Computed values

Within r2SCAN+rVV10, RbPb₂PuCl₈ [Pmmm] is found to have a modulus of the Pu atomic spin moment with SO coupling of 4.61 μB and a total spin mag. moment incl. SO coupling of 4.85 μB per formula unit.
Within DFT-HSE06, Sr₂(O₂)F₂(110) surface [C2/m] (terminated by SrF over O, from the bulk band edges) is found to have a VBM depth below vacuum of 6.4 eV.
CaSn₂As [P4/mmm] was studied in SOGGA (remark: without LO-TO splitting), where its highest phonon wavenumber at q = 0 (without LO–TO splitting) equals 193 cm-1.
Ni₂O₃(0001) surface [R3̄c] was studied in DFT-r2SCAN, where its VBM depth below vacuum equals 5.4 eV.
Within HSE06 + SOC, free carriers (electrons) in AgAlGeO₄ [I4̄] is found to have a maximum S²σ/τ at room temperature of 2.7 ×10¹⁰ W/(m K² s), a maximum S²σ/τ at 600 K of 7.4 ×10¹⁰ W/(m K² s) and a maximum S²σ/τ at 900 K of 13 ×10¹⁰ W/(m K² s).
Within DFT-r2SCAN, V7Cr [I4/mmm] is found to have an unscreened plasma frequency of 6.04 eV, a √⟨v_F²⟩ of 3.48 ×10⁵ m/s, a figure of merit ρ_0λ of 4.99 ×10⁻¹⁶ Ω m², a lowest free-carrier plasma energy of 5.21 eV, a highest plasma frequency ω_p in any direction of 6.41 eV and a resistivity × MFP along the best axis of 4.35 ×10⁻¹⁶ Ω m².
Within r2SCAN+U, Zn₃Cr₃O₈ [R3̄m] is found to have a number of electrons in occupied 3d states per Zn atom of 9.9, a centroid of the occupied Zn 3d PDOS (E_F = 0) of -5.21 eV, a number of electrons in occupied 3d states per Cr atom of 4.0, a centroid of the occupied Cr 3d PDOS (E_F = 0) of -2.64 eV, a number of electrons in occupied 2p states per O atom of 5.1 and a centroid of the occupied O 2p PDOS (E_F = 0) of -3.82 eV.
Within DFT-r2SCAN, MgMnGa₂ [P4/mmm] (remark: metallic, and in good metals electrons carry most of the heat) is found to have a bulk-to-shear modulus ratio of 1.88, a compressional wave velocity of 4.68 km/s, a transverse elastic wave velocity v_t of 2.61 km/s, a Debye sound velocity v_D of 2.91 km/s, a characteristic Debye temperature Θ of 342 K and a minimum lattice contribution to the thermal conductivity of 0.86 W/(m K).
Within r2SCAN+rVV10, Fm-3m CoSi2(111) on I-42m Cu2CdSnTe4(001) is found to have a minimum interfacial distance of 2.40 Å and an interface dipole Δ of 0.40 eV.
K substituting for Sr in SrPd4In [F-43m] (12.5% K) was studied in MS1, where its density of states within about 0.4 eV of the Fermi energy equals 0.450 states/eV per atom.
K₂TiS₃ [C2/c] was studied in r2SCAN + SOC, where its intrinsic S(900 K) along the σ_max axis equals 103 μV/K, its S (undoped, second-best conducting axis, 900 K) equals 771 μV/K and its intrinsic S at T = 900 K along the principal axis with the smallest σ equals -424 μV/K.
Within DFT-r2SCAN, MgTi₂Pd₃ [P4/mmm] is found to have a Ti 3d projected DOS at the Fermi level (states/eV per Ti atom) of 1.40 and a Pd 4d projected DOS at the Fermi level (states/eV per Pd atom) of 0.28.
Within DFT-r2SCAN, Tm2Cu2In [P4/mbm] is found to have a T_c (μ* = 0.10, no 4f moments) of 2.0 K and a T_c (μ* = 0.16, no 4f moments) of 0.76 K.
thortveitite (Sc₂Si₂O₇) was studied in DFT-PBEsol, where its average volume per atom equals 12 Å³/atom. Measurements on Sc2Si2O7 (C2/m) find a volume of 11.47 Å³/atom (diffraction).
Within DFT (LDA), ZrCoSi(100) surface [P4/nmm] (16.7-Å-thick slab) is found to have a work function Φ of 4.1 eV.
Within r2SCAN+rVV10, the fcc Co (100)/ZrH₂ (101) interface is found to have a separation work of 2.94 J m-2, a minimum interfacial distance of 1.76 Å and a work function difference (Co minus ZrH₂) of 0.71 eV.
Pd(001)/GaAs(001) interface with Sn on the Ga site (1.56×10¹⁴ atoms/cm²) was studied in DFT-r2SCAN (remark: a lone dopant may differ; an idealized interface; this method failed its lab check on Si and Ge), where its Schottky barrier height for electrons equals 0.56 eV and its hole Schottky barrier height equals 0.40 eV.
Within DFT-r2SCAN, a nearest-neighbor Y_Al–Ga_Al pair in 2H-AlN (remark: at or just beyond a band edge in HSE06) is found to have an acceptor ionization energy (1−/0) of 5.22 eV.
Within DFT-r2SCAN, TaW₃ [Cmcm] is found to have a bulk modulus of 292 GPa.
The O_F defect in fluorite CaF₂ was studied in DFT-HSE06, where its zero-phonon line energy E_ZPL for capture of an electron by the defect with charge 0 equals 5.22 eV, its lattice relaxation energy for electron capture by the 0 charge state equals 2.00 eV, its mean phonon energy of the q → q − 1 electron-capture transition with q = 0 equals 42 meV, its Huang–Rhys factor S (lower bound, electron capture, q = 0) equals 47.5, its classical CC-diagram barrier to nonradiative electron trapping by a defect of charge 0 equals 1.30 eV and its peak emission energy E_em for electron capture at charge 0 (if radiative) equals 3.22 eV.
Within DFT-r2SCAN, the 119Sn Mössbauer spectrum of Ce2Ru2Sn [Cmmm] is found to have an isomer shift at Sn nuclei (CaSnO₃ or SnO₂ standard) of 1.97 mm/s, an electric quadrupole splitting at the tin nucleus of 1.92 mm/s, an EFG V_zz (Sn) of -23.1 ×10²¹ V/m² and a quadrupole asymmetry parameter for tin of 0.08.
PbPaVO₅ [C2/c] was studied in r2SCAN shifted to the HSE06 gap, where its computed optical absorption onset relative to E_g equals 0.25 eV, its direct absorption edge (α = 10 μm⁻¹) equals 2.80 eV, its 589 nm absorption coefficient due to k-conserving transitions equals 0.025 per μm and its ideal solar cell efficiency for a 0.5 μm thick absorber with direct absorption only equals 14.8 %.
Sc₃AsTe₃ [P6₃/m] (for T = 600 K) was studied in r2SCAN+rVV10, where its median group velocity of heat-carrying phonons along the direction of lowest thermal conductivity equals 1.5 km/s and its median lifetime of the phonons responsible for heat conduction along the hardest heat-flow direction equals 13 ps.
YNiGa₆ [P4/mmm] was studied in DFT-r2SCAN, where its Y 4d projected DOS at the Fermi level (states/eV per Y atom) equals 0.30, its Ni 3d projected DOS at the Fermi level (states/eV per Ni atom) equals 0.21, its Ga 4s projected DOS at the Fermi level (states/eV per Ga atom) equals 0.056 and its Ga 4p projected DOS at the Fermi level (states/eV per Ga atom) equals 0.15.
Within DFT-r2SCAN, CeSi₃N₅ [P2₁2₁2₁] (for T = 600 K) is found to have a frequency at which the normalised accumulated lattice thermal conductivity for 100 nm crystallites reaches 50% of 82 cm-1 and a frequency at which the normalised accumulated lattice thermal conductivity for 100 nm crystallites reaches 90% of 472 cm-1.
ScMo₂AlIn₃ [Cm] was studied in PET-OMat-S (machine-learned potential), where its average volume per atom equals 20 Å³/atom.
Nb₆VRu₅ [Cmmm] was studied in DFT-r2SCAN, where its R(450 nm) equals 59 %, its R(550 nm) equals 61 %, its R(633 nm) equals 61 % and its R(650 nm) equals 61 %.
CuZn₂F₈ [C2/m] was studied in DFT-r2SCAN, where its elastic stiffness C11 equals 141 GPa, its elastic stiffness C12 equals 38.5 GPa, its elastic stiffness C13 equals 55.8 GPa, its elastic stiffness C22 equals 202 GPa, its elastic stiffness C23 equals 54.3 GPa and its elastic stiffness C33 equals 98.9 GPa.
Within DFT-r2SCAN, MnCuP [R3̄m] is found to have an average volume per atom of 15 Å³/atom.
Within DFT-r2SCAN, SrAg₆As₂ [P4/mmm] is found to have a formation energy from the elements of -0.3 eV atom⁻¹.
Mn [Im3̄m] was studied in DFT-r2SCAN, where its average volume per atom equals 15 Å³/atom. In the lab, Mn (I-43m) shows a volume of 12.20 Å³/atom (diffraction).
Within DFT-PBEsol, HfPtSi [F4̄3m] is found to have a reciprocal of the direction-averaged inverse hole effective mass of 0.437 mₑ, a VRH shear modulus G of 71.41 GPa, an E_VRH of 188.8 GPa, a second-order elastic constant C11 of 248.5 GPa and a second-order elastic constant C12 of 141.5 GPa.